Calculated properties

r²SCAN run on lithium niobite (LiNbO2), -2.4% uniaxial strain along [11-20] finished: calculated smallest direct gap = 1.680 eV
HSEsol run on InGaP2 (Pmc21) finished: calculated smallest direct gap = 1.735 eV; vs experiment: Ga0.5In0.5P (alloy, F-43m): band gap = 1.9 eV (298 K, direct, random alloy (disordered Ga/In))
HSEsol run on AlSb (F-43m), +2% biaxial strain in the (111) plane finished: calculated smallest direct gap = 1.701 eV; vs experiment: unstrained AlSb (F-43m): smallest direct gap = 2.22 eV
TPSSh run on hexagonal Na3Sb (P63/mmc), at 4 GPa finished: calculated smallest direct gap = 1.454 eV; vs experiment: Na3Sb (hexagonal, P63/mmc): band gap = 1.1 eV (n-type photocathode)
GGA-PBEsol run on ordered Cd0.4Zn0.6S0.2Te0.8 (R3m), +6.75% shear strain between [1-100] and [11-20] (remark: doubtful: the gap is so narrow that the bands may be crossed or inverted) finished: calculated smallest direct gap = 0.089 eV
r2SCAN+D3(BJ) run on Na2YAsO4 (P2/m) finished: calculated smallest direct gap = 2.258 eV
DFT-LDA run on BiS2 (C2/m), +1.6% uniaxial strain along [001] finished: calculated smallest direct gap = 1.129 eV
LDA (VWN) run on Rb2O (P42/mnm) (remark: doubtful: the gap is so narrow that the bands may be crossed or inverted) finished: calculated smallest direct gap = 0.229 eV
HSE run on ordered LuIn1.5Ga1.5N4 (P3m1), on the lattice of Sc2In3Ga3N8 finished: calculated smallest direct gap = 1.790 eV
GGA-PBEsol run on BiAlO3, (001) thin film, about 10 Å thick (on the ordered crystal's own axes) finished: calculated smallest direct gap = 2.068 eV
rev-vdW-DF2 run on C22H12S4 (P-1) finished: calculated smallest direct gap = 1.605 eV
HISS run on Li2LaInTe4 (P2/m) finished: calculated smallest direct gap = 0.831 eV
HSE06+D3 run on InSe (C2/m), -1.5% uniaxial strain along [001] finished: calculated smallest direct gap = 2.017 eV, energy relative to the unstrained cell = 0.171 meV/atom, uniaxial stress, positive in tension = -0.097 GPa; vs experiment: unstrained InSe (rhombohedral, R3m): smallest direct gap = 1.35 eV
HSE run on Rb2TiCl4Br2 (I4/mmm), +0.8% biaxial strain in the (001) plane finished: calculated smallest direct gap = 3.136 eV
HSE run on hexagonal MoSi2, -2.4% biaxial strain in the (10-10) plane finished: calculated smallest direct gap = 0.960 eV, energy relative to the unstrained cell = 27.42 meV/atom, mean in-plane stress, positive in tension = -14.42 GPa
r²SCAN run on Cd2Zn4S3Se3 (P3m1) finished: calculated smallest direct gap = 1.200 eV